Calculated properties

Crystal & Symmetry & Case & Method & Remark & Result & experiment \\
\hline
AuGaSe2 & No. 5 & - & r²SCAN+rVV10 & - & average QTAIM atomic volume of Au 26.0 Å^3; average QTAIM atomic volume of Ga 14.0 Å^3; average QTAIM atomic volume of Se 30.6 Å^3 & - \\
1L h-BN/TiN (100) & - & - & r²SCAN+rVV10 with HSE06 band edges & - & electron Schottky barrier 1.308 eV; hole Schottky barrier 4.313 eV & - \\
CdZnSe2 & No. 31 & - & DFT-HSE06 & - & V/N 26 A^3/atom & - \\
Cd(VO)2(PO4)2 & No. 14 & - & r²SCAN+U & Some of its fitted couplings may be false, so none of these values can be relied on & paramagnetic Curie temperature θp 0.84 K & - \\
HgCdTe2 (001) [P-4m2] [zincblende (100)] covered by Pd2Ge (10-11) [P-62m] & - & - & r²SCAN+rVV10 & - & minimum atom–atom distance between film and substrate 2.65 Å; interface dipole Δ 0.14 eV & - \\
MgSeO4 & No. 63 & C_{O} center, 8g (0.25, 0.47, 0.25) & r²SCAN with HSE06 band edges & - & trap level Et − Ev (+2/+1) 1.98 eV; trap depth Ec − Et (+2/+1) 3.36 eV; trap level Et − Ev (+1/0) 4.96 eV; trap depth Ec − Et (+1/0) 0.38 eV & - \\
URuGa5 & P4/mmm & - & DFT-r2SCAN & not the ground state; doubtful & largest single-site spin moment (m_max) 2.049 μ_B & - \\
Nb3In & No. 123 & - & DFT-r2SCAN & - & mean net atomic charge of Nb from Bader analysis 0.26 e; mean net atomic charge of In from Bader analysis -0.79 e & - \\
Tutton's salt Rb2Cr(SO4)2·6H2O & - & - & r²SCAN+U & - & computed direct band gap 2.32 eV & - \\
cubic BaSnO3 & Pm-3m & Sb on Sn's site, in the growth that favours it most & r²SCAN with HSE06 band edges & further charges may be stable; Its formation energy is below zero at every Fermi level, so either the crystal takes up this defect in bulk, or a competing phase that would limit it isn't listed & formation energy (charge +1, Fermi level at VBM) -2.94 eV & - \\
Ta6Mn5Ru & No. 71 & - & DFT-r2SCAN & - & ε″ (interband, 0.5 eV) 4.0; ε″ (interband, 0.75 eV) 8.4; ε″ (interband, 1 eV) 13; ε″ (interband, 1.25 eV) 17; ε″ (interband, 1.5 eV) 23; ε″ (interband, 2 eV) 34 & - \\
KY2AgS4 & No. 63 & - & DFT-r2SCAN & - & main component Vzz of the EFG tensor at K 0.75 ×10²¹ V/m²; ηQ(K) 0.18; abs(CQ) for K 1.09 MHz; highest nuclear quadrupole resonance frequency of potassium 0.548 MHz; main component Vzz of the EFG tensor at Ag -3.58 ×10²¹ V/m²; ηQ(Ag) 0.92 & - \\
KZnCrCl6 & No. 163 & - & r²SCAN+U+rVV10 & - & number of electrons in occupied 3p states per K atom 6.0; occupied K 3p band center relative to the valence band maximum -11.35 eV; number of electrons in occupied 3d states per Zn atom 10; occupied Zn 3d band center relative to the valence band maximum -4.90 eV; number of electrons in occupied 3d states per Cr atom 4.4; occupied Cr 3d band center relative to the valence band maximum -1.89 eV & - \\
In4AlP5 & No. 44 & - & DFT-HSE06 & - & computed energy band gap 1.8 eV & Al0.2In0.8P (P63mc): band gap 1.8 eV (nanostructure, 300 K, broad cathodoluminescence peak assigned to the shell) \\
SrO (100) [Fm-3m] deposited on ZnSe (100) [F-43m] & - & - & r²SCAN+rVV10 with HSE06 band edges & - & valence band discontinuity ΔEv (positive if higher in the film) -1.42 eV; conduction band discontinuity ΔEc (positive if higher in the film) 1.01 eV & - \\
KScTe2 & No. 194 & - & BEEF-vdW & - & bulk modulus B0 30 GPa & - \\